DFT results

## Pt6AuSn (space group #123)
r2SCAN meta-GGA results
average Bader charge of Pt: -0.22 e
average Bader charge of Au: 0.03 e
average Bader charge of Sn: 1.31 e

## BaSrPdGa (space group #160)
r2SCAN+rVV10 results
gallium electric field gradient (V_zz): 7.21 ×10²¹ V/m²
asymmetry parameter of the electric field gradient at Ga: 0.00
magnitude of C_Q(Ga): 29.8 MHz
highest-frequency Ga NQR line: 14.9 MHz

## SrCu5Zn7 (space group #44)
r2SCAN meta-GGA results
remark: metallic, and in good metals electrons carry most of the heat
B/G ratio: 5.02
longitudinal speed of sound: 3.96 km/s
transverse sound velocity: 1.57 km/s
average acoustic velocity: 1.78 km/s
Debye temperature: 217 K
minimal lattice thermal conductivity (k_min): 0.66 W/m·K

## α-PbO2-type GeO2 (space group #60)
r2SCAN meta-GGA results
D_calc: 6.35 g/cc
cohesive energy of the solid: 4.97 eV atom⁻¹
lab value: GeO2 (phase not stated): cohesive energy = 5.01 eV per atom (heats of formation); GeO2 (α): density = 6.239 g/cm³

## TaAu3Zn2 (space group #123)
r2SCAN meta-GGA results
real relative permittivity (n² − k²) at 633 nm: -7.6
imaginary part of the dielectric function at 633 nm: 9.7

## RhPt3B2 (space group Pm)
r2SCAN meta-GGA results
interband ε_2 at 0.5 eV: 38
interband ε_2 at 0.75 eV: 18
interband ε_2 at 1 eV: 20
interband ε_2 at 1.25 eV: 19
interband ε_2 at 1.5 eV: 20
interband ε_2 at 2 eV: 18

## Ni13CoIr2 (space group #123)
optB86b-vdW+SOC results
DOS near E_F (about ±0.4 eV): 1.685 states/eV per atom
highest spin moment of any atom: 1.700 μ_B
maximum magnitude of the site-projected orbital moment: 0.080 μ_B

## GeNb2O6 (space group #9), spin polarization neglected
r2SCAN meta-GGA results
D_calc: 5.14 g/cc
cohesive energy of the solid: 6.29 eV atom⁻¹

## PbCdI4 (space group #12), atomically thin sheet, number of layers: 1
rVV10 results
cleavage energy E_cl: 0.3 J/m^2

## Ta4WN5 (space group P-6m2)
DFT-LDA results
average volume per atom: 10 A^3/atom

## Mg2Cd2HgTe5 (space group #44)
DFT-LDA results
electron effective mass m*: 0.07 m0

## CsSnSeS2 (space group #2)
r2SCAN+rVV10 results
electron effective mass m*: 0.73 m0

## RbTmO2 (space group #166), C substituting for O
r2SCAN with HSE06 band edges results
remark: further charges may be stable
ZPL (e⁻ capture at q = +1): 3.08 eV

## LiSr2Fe2N3(110) slab (space group #15), terminated by a half-occupied layer of N, with LiSrFe beneath, from the bulk band edges
r2SCAN meta-GGA results
conduction band minimum below the vacuum level: 1.9 eV

## KHF2 (space group #194)
HSE06 hybrid DFT results
B_0: 22 GPa
lab value: KHF2 (I4/mcm): bulk modulus = 25.1 GPa (powder)

## CoZnSn (space group #62)
r2SCAN meta-GGA results
Fermi-level DOS including spin-orbit effects: 0.55 per eV per atom